{"compound": "anatase TiO2", "space_group": "I41/amd", "method": "GGA-PBEsol", "average volume per atom [Å3/atom]": 11, "experimental value": "volume = 11.37 Å³/atom (298 K, diffraction)"}
{"compound": "monoclinic titanium telluride Ti₅Te₈", "space_group": "No. 12", "method": "r2SCAN+rVV10", "average volume per atom [Å3/atom]": 26}
{"compound": "triclinic EuMo(PO₄)₂", "space_group": "No. 2", "method": "r2SCAN+U", "average volume per atom [Å3/atom]": 13}
{"compound": "IrV2O7", "space_group": "C2", "method": "r2SCAN+rVV10", "average volume per atom [Å3/atom]": 12}
{"compound": "InAlN2", "space_group": "Pmm2", "method": "r²SCAN", "average volume per atom [Å3/atom]": 13}
{"compound": "orthorhombic iridium titanium silicide Ir₂TiSi", "space_group": "No. 63", "method": "r²SCAN", "average volume per atom [Å3/atom]": 14}
{"compound": "monoclinic yttrium niobium aluminum carbide Y₂Nb₄Al₃C₃", "space_group": "No. 15", "method": "r²SCAN", "average volume per atom [Å3/atom]": 16}
{"compound": "triclinic Cs₄NaPbNS₃", "space_group": "No. 1", "method": "r²SCAN", "average volume per atom [Å3/atom]": 36}
{"compound": "trigonal SrCuO₆I", "space_group": "No. 163", "system": "-1% isotropic strain within the (0001) plane", "method": "PET-OMat-S (machine-learned potential)", "average volume per atom [Å3/atom]": 14}
{"compound": "Ti4P3", "space_group": "I-43d", "method": "r²SCAN", "average volume per atom [Å3/atom]": 15, "experimental value": "volume = 14.65 Å³/atom (diffraction)"}
{"compound": "Ge3Sn8C", "space_group": "P3m1", "system": "-3% biaxial strain in the (0001) plane", "method": "PET-OMat-S (machine-learned potential)", "average volume per atom [Å3/atom]": 29}
{"compound": "tetragonal calcium iron carbide CaFe₂C₂", "space_group": "No. 139", "system": "at a pressure of 6 GPa", "method": "r²SCAN", "average volume per atom [Å3/atom]": 11}
{"compound": "Li3Ga", "space_group": "Fm-3m", "system": "-3.6% biaxial strain in the (110) plane", "method": "HSE06", "average volume per atom [Å3/atom]": 15}
{"compound": "trigonal ordered GaP₀.₇₅As₀.₂₅", "space_group": "No. 156", "method": "SevenNet-l3i5+D3(BJ) (machine-learned potential)", "average volume per atom [Å3/atom]": 21}
{"compound": "tetragonal CoPt intermetallic", "space_group": "No. 129", "method": "GGA-PBEsol", "average volume per atom [Å3/atom]": 13, "experimental value": "CoPt (P4/mmm): volume = 13.34 Å³/atom (diffraction)"}
{"compound": "orthorhombic potassium lithium bismuth arsenide K₂Li₄BiAs", "space_group": "No. 25", "method": "PET-MAD-S 1.6 (machine-learned potential)", "average volume per atom [Å3/atom]": 26}
{"compound": "rhombohedral AcCu₂Al intermetallic", "space_group": "No. 166", "method": "r²SCAN", "average volume per atom [Å3/atom]": 21}
{"compound": "trigonal Sc₂CF₂", "space_group": "No. 164", "method": "HISS+SOC", "average volume per atom [Å3/atom]": 13}
{"compound": "KInS", "space_group": "Pnma", "method": "GGA-PBEsol", "average volume per atom [Å3/atom]": 27}
{"compound": "tetragonal CeCdAsN", "space_group": "No. 129", "method": "r²SCAN", "average volume per atom [Å3/atom]": 20}
{"compound": "BaCuSeF", "space_group": "P4/nmm", "method": "PET-MAD-S 1.6 (machine-learned potential)", "average volume per atom [Å3/atom]": 20}
{"compound": "Cu6TiTaS8", "space_group": "P-4m2", "method": "r²SCAN", "average volume per atom [Å3/atom]": 21}
{"compound": "monoclinic lead mercury selenide Pb₅HgSe₆", "space_group": "No. 12", "method": "GFN1-xTB (tight binding)", "average volume per atom [Å3/atom]": 26}
{"compound": "tetragonal Mo₃Cr₂ intermetallic", "space_group": "No. 123", "system": "+1.2% strain applied along the [001] axis", "method": "PET-OMat-S (machine-learned potential)", "average volume per atom [Å3/atom]": 14}
{"compound": "rhombohedral SrPtZn₂ intermetallic", "space_group": "No. 160", "method": "GGA-PBEsol", "average volume per atom [Å3/atom]": 22}
{"compound": "monoclinic CaSnGe₂O₆", "space_group": "No. 15", "method": "r²SCAN", "average volume per atom [Å3/atom]": 14}
{"compound": "rhombohedral sodium molybdenum bromide Na₆MoBr₁₂", "space_group": "No. 148", "method": "r2SCAN+rVV10", "average volume per atom [Å3/atom]": 30}
{"compound": "tetragonal CrB", "space_group": "I41/amd", "method": "r²SCAN", "average volume per atom [Å3/atom]": 8, "experimental value": "CrB (Cmcm): volume = 8.50 Å³/atom (diffraction)"}
{"compound": "CuV2O6", "space_group": "P-1", "method": "HSE06", "average volume per atom [Å3/atom]": 13}
{"compound": "orthorhombic tantalum niobium nitride TaNb₂N₅", "space_group": "No. 36", "method": "r2SCAN+SOC", "average volume per atom [Å3/atom]": 13}
{"compound": "orthorhombic uranium hafnium carbide UHf₃C₄", "space_group": "No. 47", "method": "r²SCAN", "average volume per atom [Å3/atom]": 13}
{"compound": "trigonal ordered TiSi₀.₅Ge₁.₅", "space_group": "No. 156", "method": "PET-MAD-S 1.6 (machine-learned potential)", "remark": "doubtful: it relaxed to a cell whose proportions differ from the given one's by over 8%", "average volume per atom [Å3/atom]": 23}